Compound & Symmetry & System & measured & Functional & Remark & Result \\
\hline
P1 Sb1 Sn1 Sr2 & P$\bar{1}$ & substitutional arsenic impurity at the antimony site (As$_{\mathrm{Sb}}$), 1 of 6 replaced & - & DFT (r2SCAN) & - & calculated widest gap in the density of states around E$_{F}$ 0.604 eV; calculated energy gap between occupied and unoccupied states 0.604 eV \\
cinnabar-type mercury selenide & P3$_{2}$21 & substitutional rhenium impurity at the mercury site (Re$_{\mathrm{Hg}}$), 1 of 12 replaced & undoped HgSe (F-43m): band gap 0.0 eV (zero-gap material) & DSH & doubtful: the run may have ended in a false, metastable or unconverged electronic or spin state & calculated widest gap in the density of states around E$_{F}$ 0.264 eV; calculated energy gap between occupied and unoccupied states 0.000 eV \\
perovskite YGaO3 & Pnma & La substituting for Y, 1 in 8 & - & AM05 & - & calculated widest gap in the density of states around E$_{F}$ 3.842 eV; calculated energy gap between occupied and unoccupied states 3.842 eV \\
La3SiN3O2 & Fmm2 & F substituting for O (14-fold site), 1 in 8 & - & hybrid DFT (HSE06) & - & calculated widest gap in the density of states around E$_{F}$ 2.333 eV; calculated energy gap between occupied and unoccupied states 0.000 eV \\
Li2 O4 Rb2 Th1 & C2/m & substitutional tantalum impurity at the thorium site (Ta$_{\mathrm{Th}}$), Ta doping level: 16.7% & - & hybrid DFT (HSE06) & - & calculated widest gap in the density of states around E$_{F}$ 5.058 eV; calculated energy gap between occupied and unoccupied states 0.000 eV \\
Al7 As5 Sb2 & I$\bar{4}$m2 & - & - & rev-vdW-DF2 & - & calculated widest gap in the density of states around E$_{F}$ 0.981 eV; calculated energy gap between occupied and unoccupied states 0.981 eV \\
O6 Sn1 Sr4 & R$\bar{3}$c & neutral strontium self-interstitial (Sr$_{\mathrm{i}}$), 44-atom host supercell & - & DD-RSH-CAM & - & calculated widest gap in the density of states around E$_{F}$ 3.740 eV; calculated energy gap between occupied and unoccupied states 3.740 eV \\
3R-ScCuO$_{2}$ & - & substitutional selenium impurity at the copper site (Se$_{\mathrm{Cu}}$), 1 of 7 replaced & undoped ScCuO2 (3-layer polytype, R-3m): optical gap 3.88 eV (powder, UV-vis absorption spectra) & hybrid DFT (HSE06) & - & calculated widest gap in the density of states around E$_{F}$ 2.517 eV; calculated energy gap between occupied and unoccupied states 0.000 eV; M$_{tot}$ per cell 1 μ_B; maximum spin magnetic moment on a single atom 0.299 μ_B \\
BaMgS2O8 & R-3 & - & - & GW (G0W0 from r2SCAN) & - & calculated widest gap in the density of states around E$_{F}$ 9.240 eV; calculated energy gap between occupied and unoccupied states 9.240 eV \\
Mo2 S1 Se1 Te2 & Pm & neutral tellurium-site vacancy (V$_{\mathrm{Te}}$) (site 1 of 2), 36-atom host supercell & - & hybrid DFT (HSE06) & - & calculated widest gap in the density of states around E$_{F}$ 0.888 eV; calculated energy gap between occupied and unoccupied states 0.888 eV \\
ferroelectric lithium niobate & R3c & substitutional germanium impurity at the niobium site (Ge$_{\mathrm{Nb}}$), 1 of 8 replaced & undoped LiNbO3 (trigonal, R3c): band gap 4.0 eV & hybrid DFT (HSE06) & - & calculated widest gap in the density of states around E$_{F}$ 3.653 eV; calculated energy gap between occupied and unoccupied states 0.554 eV; M$_{tot}$ per cell 1 μ_B; maximum spin magnetic moment on a single atom 0.261 μ_B \\
Se10 Sn2 Ti2 Zr1 & - & atomically thin sheet & - & HSE03 & - & calculated widest gap in the density of states around E$_{F}$ 0.725 eV; calculated energy gap between occupied and unoccupied states 0.725 eV \\
BaAg2SnS3Se & P1 & Cu substituting for Ag (site 2 of 2), 1 in 8 & - & hybrid DFT (HSE06) & - & calculated widest gap in the density of states around E$_{F}$ 1.419 eV; calculated energy gap between occupied and unoccupied states 1.419 eV \\
Cu2ZnSiSe2Te2 & C2 & - & - & DFT (LDA) & - & calculated widest gap in the density of states around E$_{F}$ 0.385 eV; calculated energy gap between occupied and unoccupied states 0.385 eV \\
S1 Te1 Zn2 & P3m1 & neutral tellurium-site vacancy (V$_{\mathrm{Te}}$) (site 2 of 4), 48-atom host supercell & undoped ZnS0.5Te0.5 (alloy): band gap 2.36 eV & hybrid DFT (HSE06) & - & calculated widest gap in the density of states around E$_{F}$ 1.048 eV; calculated energy gap between occupied and unoccupied states 1.048 eV \\
Cd1 Mg1 O4 Zn2 & P$\bar{4}$2m & substitutional aluminum impurity at the magnesium site (Al$_{\mathrm{Mg}}$), 1 of 4 replaced & - & hybrid DFT (HSE06) & - & calculated widest gap in the density of states around E$_{F}$ 2.161 eV; calculated energy gap between occupied and unoccupied states 0.000 eV \\